{"formula": "rhombohedral NiAuTe2", "sg": "R-3m", "xc": "r2SCAN+rVV10", "plasma frequency [eV]": 3.38, "rms Fermi velocity [×10⁵ m/s]": 6.53, "resistivity times mean free path [×10⁻¹⁶ Ω m²]": 28.8, "lowest plasma frequency [eV]": 0.99, "highest plasma frequency [eV]": 4.08, "resistivity times mean free path along best axis [×10⁻¹⁶ Ω m²]": 19.9}
{"formula": "monoclinic Sr2VN3", "sg": "C2/c", "case": "H(i) defect", "xc": "DD-RSH-CAM", "transition level above valence band (+1/0) [eV]": 1.95, "transition level above valence band (0/-1) [eV]": 2.87}
{"formula": "monoclinic GeSe2O6", "sg": "P2_1/c", "case": "(100) biaxial strain, ε = +0.5%", "xc": "HSE06+BSE", "binding energy of the lowest direct exciton [eV]": 0.829, "energy of the lowest bright exciton [eV]": 5.054, "refractive index at 589 nm with excitons": 1.957}
{"formula": "Pt4Mg3Al", "sg": "I4/mmm", "xc": "SevenNet-0 (machine-learned potential)", "energy of formation [eV/atom]": -0.92}
{"formula": "tetragonal FePt(101) deposited on TiSi2(001) (Fddd)", "xc": "r2SCAN+rVV10", "work of separation [J/m²]": 4.19, "shortest distance across [Å]": 2.44, "contact potential [eV]": 1.29}
{"formula": "rhombohedral SrCa3Al8", "sg": "R3m", "xc": "r²SCAN", "bulk modulus [GPa]": 58}
{"formula": "tetragonal Y2Ru5InB2", "sg": "P4/mbm", "xc": "r²SCAN", "mean Bader basin volume (Y) [Å³]": 13.2, "mean Bader basin volume (Ru) [Å³]": 17.5, "mean Bader basin volume (In) [Å³]": 16.9, "mean Bader basin volume (B) [Å³]": 8.2}
{"formula": "monoclinic Zr3Cu4Al2", "sg": "C2/m", "xc": "r²SCAN", "colour CIELAB (L*)": 75, "colour CIELAB (a*)": 4, "colour CIELAB (b*)": 3, "colour CIELAB (C*)": 5}
{"formula": "ZnPb5Se6", "sg": "C2/m", "xc": "r²SCAN", "hole mass (harmonic mean over directions) [m_e]": 0.345}
{"formula": "monoclinic InSb3SeTe5", "sg": "Pm", "xc": "rVV10", "lowest optical phonon at the zone centre (negative if imaginary) [cm⁻¹]": 22.78}
{"formula": "orthorhombic La2Ag3Ga", "sg": "Pmm2", "xc": "r²SCAN", "field gradient Vzz (Ga) [×10²¹ V/m²]": 8.58, "field gradient's asymmetry (Ga)": 0.11, "quadrupole coupling size (Ga) [MHz]": 35.5, "highest NQR line (Ga) [MHz]": 17.8}
{"formula": "tetragonal La2Pt4ZnGa3", "sg": "P-4m2", "xc": "r²SCAN", "permittivity at 633 nm (ε1)": -5.5, "permittivity at 633 nm (ε2)": 14}
{"formula": "ZrGe2O6", "sg": "P-31m", "case": "at 600 K", "xc": "r²SCAN", "lattice thermal conductivity (a) [W/(m K)]": 8.4, "lattice thermal conductivity (b) [W/(m K)]": 8.4, "lattice thermal conductivity (c) [W/(m K)]": 7.5}
{"formula": "HoRu3B2", "sg": "P6/mmm", "xc": "r²SCAN", "electron phonon coupling lambda": 0.73, "three lowest branches share of lambda [%]": 44, "superconducting temperature without 4f moments [K]": 3.7, "superconducting temperature anisotropic without 4f moments [K]": 5.5, "superconducting temperature by McMillan's formula without 4f moments [K]": 4.3, "superconducting temperature by Allen and Dynes formula without 4f moments [K]": 4.5}
{"formula": "rhombohedral CsAg2InBr6", "sg": "R3", "xc": "r2SCAN+rVV10", "electrons per atom (filled shells, Cs 5p)": 6.0, "band centre from the valence band top (filled shells, Cs 5p) [eV]": -7.46, "electrons per atom (filled shells, Ag 4d)": 9.9, "band centre from the valence band top (filled shells, Ag 4d) [eV]": -2.37, "electrons per atom (filled shells, In 5s)": 0.9, "band centre from the valence band top (filled shells, In 5s) [eV]": -6.43}
{"formula": "NiGa4", "sg": "Im-3m", "xc": "r²SCAN", "colour CIELAB (L*)": 89, "colour CIELAB (a*)": -6, "colour CIELAB (b*)": 13, "colour CIELAB (C*)": 14}
{"formula": "tetragonal GdRu2Si2", "sg": "I4/mmm", "xc": "PBEsol+DMFT", "largest lasting moment of a d shell in the paramagnet [μB]": 0.045, "largest instantaneous moment of a d shell [μB]": 1.426, "mass enhancement of the quasiparticles": 1.073}
{"formula": "CaYMg4", "sg": "F-43m", "xc": "r²SCAN", "energy of formation [eV/atom]": -0.11}
{"formula": "cubic CaMgNiH4", "sg": "P2_13", "case": "conduction electrons", "xc": "r2SCAN + spin-orbit coupling", "Seebeck coefficient at 300 K (doping 1e+18 per cm³) [μV/K]": -737, "Seebeck coefficient at 300 K (doping 1e+19 per cm³) [μV/K]": -539, "Seebeck coefficient at 300 K (doping 1e+20 per cm³) [μV/K]": -342, "Seebeck coefficient at 300 K (doping 1e+21 per cm³) [μV/K]": -157}
{"formula": "cubic FeRuRhGa", "sg": "F-43m", "xc": "r²SCAN", "site moments (Fe) [μB]": 3.31, "site moments (Ru) [μB]": 0.55, "site moments (Rh) [μB]": 0.46}
{"formula": "tetragonal LaInTe", "sg": "P4/nmm", "xc": "r²SCAN", "resistivity at 300 K of a square wire 8 nm wide in r2SCAN [μΩ cm]": 73.3}
{"formula": "monoclinic KCuTiS3", "sg": "P2_1/m", "xc": "r2SCAN shifted to the HSE06 gap", "refractive index at long wavelengths": 2.82, "electronic permittivity": 7.98, "refractive index at 589 nm": 3.39, "birefringence at long wavelengths": 0.636, "birefringence at 589 nm": 1.298, "onset of direct absorption at 1 per μm [eV]": 1.13}
{"formula": "SrRuO5", "sg": "Cc", "xc": "r²SCAN", "volume [Å³/atom]": 16.2}
{"formula": "monoclinic SrCu2(TeO3)2Cl2", "sg": "P2_1", "xc": "r²SCAN", "isochoric specific heat at 298 K [J/(g K)]": 0.418}
{"formula": "orthorhombic Zr2CuAl5", "sg": "Pbam", "xc": "r²SCAN", "colour CIELAB (L*)": 77, "colour CIELAB (a*)": -2, "colour CIELAB (b*)": -1, "colour CIELAB (C*)": 2}
{"formula": "rhombohedral In2Ga3NAs4", "sg": "R3m", "case": "(0001) biaxial strain, ε = +1%", "xc": "r²SCAN", "energy relative to the unstrained cell [meV/atom]": 2.172, "mean in-plane stress, positive in tension [GPa]": 1.544}
{"formula": "Ti6Nb3FeRu2", "sg": "Cmmm", "case": "-1.5% uniaxial strain along [100]", "xc": "HISS", "density of states within about 0.4 eV of the Fermi level [states/eV per atom]": 0.565}
{"formula": "monoclinic SnMo2O5", "sg": "C2/c", "xc": "r2SCAN+rVV10", "computed band gap [eV]": 1.42}
{"formula": "hexagonal URhAl", "sg": "P-62m", "observed": "volume = 18.79 Å³/atom (diffraction)", "xc": "PET-OMat-S (machine-learned potential)", "volume [Å³/atom]": 18.7}
{"formula": "graphite contact to 1L-MoSi2N4", "xc": "r2SCAN+rVV10", "unrelaxed work of separation [J/m²]": 0.364, "spacing [Å]": 3.29, "work function of the contact [eV]": 4.31, "change of vacuum level on adding the sheet [eV]": 0.145}
{"formula": "trigonal Cs3Pb2Cl9", "sg": "P-3m1", "xc": "r2SCAN+rVV10", "states at the Fermi level per eV per atom of its element (Pb 6s)": 0.089, "states at the Fermi level per eV per atom of its element (Pb 6p)": 0.010, "states at the Fermi level per eV per atom of its element (Cl 3p)": 0.046}
{"formula": "monoclinic C12H8N2O4Se", "sg": "C2/c", "xc": "r2SCAN+rVV10 shifted to the HSE06 gap", "refractive index at long wavelengths": 2.03, "electronic permittivity": 4.13, "refractive index at 589 nm": 2.32, "birefringence at long wavelengths": 0.632, "birefringence at 589 nm": 1.058, "onset of direct absorption at 1 per μm [eV]": 2.43}